Simulation summary

Pt5Se7STe2 [P1] (middle pair) was studied in r2SCAN+D3(BJ), where its lattice constant a equals 7.550 angstrom, its lattice parameter b equals 8.394 angstrom, its cell parameter along the c axis equals 11.11 angstrom and its shortest S–S distance equals 3.701 angstrom.

Within HSE, BeAg2I4 [I-42m] is found to have a lattice constant a of 6.596 angstrom, a cell parameter along the c axis of 11.68 angstrom, a mass density of 4.788 g/cm3 and a mean distance to the closest neighbouring atom of 2.543 angstrom.

DyCuGe [P63mc] was studied in LAK, where its lattice constant a equals 4.281 angstrom and its cell parameter along the c axis equals 7.340 angstrom. Experiment gives it a = 4.231, c = 7.179 Å (polycrystal, 300 K, powder XRD).

Within r²SCAN, Lu3LaS4F4 [Imm2] is found to have a lattice constant a of 3.936 angstrom, a lattice parameter b of 15.16 angstrom, a cell parameter along the c axis of 6.807 angstrom, a mass density of 7.100 g/cm3 and a mean distance to the closest neighbouring atom of 2.445 angstrom.

Within r²SCAN, SrPdSn3 [Fmm2] is found to have a lattice constant a of 6.821 angstrom, a lattice parameter b of 6.837 angstrom, a cell parameter along the c axis of 11.29 angstrom, a mass density of 6.938 g/cm3, a mean distance to the closest neighbouring atom of 2.827 angstrom and an average distance from Pd to its 5 nearest neighbors of 2.668 angstrom.

Within r²SCAN, TiHfGe2O8 [I-4] is found to have a lattice constant a of 4.779 angstrom, a cell parameter along the c axis of 10.38 angstrom, a mass density of 7.001 g/cm3, a mean distance to the closest neighbouring atom of 1.823 angstrom, a shortest center-to-vertex distance in the Hf coordination polyhedron of 2.086 angstrom and a longest Hf–neighbour distance in the first coordination sphere of 2.257 angstrom.

Nb2WMo [F-43m] was studied in r²SCAN, where its lattice constant a equals 6.442 angstrom, its mass density equals 11.57 g/cm3 and its mean distance to the closest neighbouring atom equals 2.790 angstrom.

ZrO2 [Pbcn] was studied in HSE, where its lattice constant a equals 4.965 angstrom, its lattice parameter b equals 5.728 angstrom, its cell parameter along the c axis equals 5.234 angstrom, its mass density equals 5.498 g/cm3, its mean distance to the closest neighbouring atom equals 2.045 angstrom and its closest interatomic contact involving zirconium equals 2.045 angstrom. When ZrO2 (monoclinic, P21/c) is measured, the density is 5.65 g/cm³.

Within r²SCAN, InPt2Ca2 [C2/c] (+0.5% (100) biaxial strain) is found to have a lattice constant a of 10.06 angstrom, a lattice parameter b of 5.714 angstrom, a cell parameter along the c axis of 8.186 angstrom, a mass density of 8.542 g/cm3, a mean distance to the closest neighbouring atom of 2.809 angstrom and a shortest center-to-vertex distance in the Ca coordination polyhedron of 3.037 angstrom. In experiments on InPt2Ca2 (C2/c), a = 10.043, b = 5.689, c = 8.131 Å (X-ray powder and single-crystal diffraction, on the paper's own axes).

A (0001)-oriented film of Rh3Ta (film thickness ~11 Å) was studied in GGA-PBEsol, where its lattice constant a equals 5.457 angstrom, its mean distance to the closest neighbouring atom equals 2.622 angstrom and its vertical height h between the lowest and highest atoms equals 8.775 angstrom.

Within r²SCAN, SnInNaF6 [P312] is found to have a lattice constant a of 5.800 angstrom, a mass density of 3.789 g/cm3 and a mean distance to the closest neighbouring atom of 2.102 angstrom.

Within GGA-PBEsol, Sc2AlN3 [Immm] is found to have a lattice constant a of 3.059 angstrom, a lattice parameter b of 4.413 angstrom, a cell parameter along the c axis of 9.147 angstrom, a mass density of 4.275 g/cm3, a mean distance to the closest neighbouring atom of 2.125 angstrom and a shortest center-to-vertex distance in the N coordination polyhedron of 2.093 angstrom.

perovskite potassium metatantalate was studied in r²SCAN, where its lattice constant a equals 3.991 angstrom. Measurements on KTaO3 (Pm-3m) find a = 3.989 Å (perovskite, cubic or pseudocubic cell).

Within HSE, dolerophanite (copper(II) oxysulfate) is found to have a lattice constant a of 9.448 angstrom, a lattice parameter b of 6.353 angstrom, a cell parameter along the c axis of 7.797 angstrom and an interaxial angle β of 123.45 degrees. As measured, Cu2O(SO4) (C2/m) has a = 9.355, b = 6.312, c = 7.628 Å (monoclinic dolerophanite, C2/m setting, x-ray diffraction, on the paper's own axes).

Y incorporated on the Mg sublattice (Y(Mg)) (12-fold site) in magnesium heptaboride [Imma] (site fraction 1/4) was studied in r²SCAN, where its lattice constant a equals 6.024 angstrom, its lattice parameter b equals 10.85 angstrom, its cell parameter along the c axis equals 8.112 angstrom, its ⟨dNN⟩ (dopant site, 12-fold coordination) equals 2.461 angstrom and its relative change in mean atomic volume equals 5.263 %.

GaAl6ScN8 [P3m1] (+1.2% [0001] uniaxial strain) was studied in r²SCAN, where its lattice constant a equals 3.149 angstrom, its cell parameter along the c axis equals 20.63 angstrom, its mass density equals 3.641 g/cm3, its mean distance to the closest neighbouring atom equals 1.914 angstrom, its shortest center-to-vertex distance in the Sc coordination polyhedron equals 2.006 angstrom and its longest Sc–neighbour distance in the first coordination sphere equals 2.173 angstrom.

Within r²SCAN, NaLaNiCuAs2 [P-6m2] is found to have a lattice constant a of 4.096 angstrom, a cell parameter along the c axis of 16.78 angstrom, a mass density of 5.913 g/cm3, a mean distance to the closest neighbouring atom of 2.602 angstrom, a shortest center-to-vertex distance in the La coordination polyhedron of 3.041 angstrom and a longest La–neighbour distance in the first coordination sphere of 3.272 angstrom.

Within r²SCAN, F incorporated on the O sublattice (F(O)) in Mn7CaO12 [Im-3] (doped with 4.17% fluorine) (remark: not the ground state) is found to have a lattice constant a of 7.393 angstrom, a ⟨dNN⟩ (dopant site, 3-fold coordination) of 2.055 angstrom and a relative change in mean atomic volume of 1.436 %.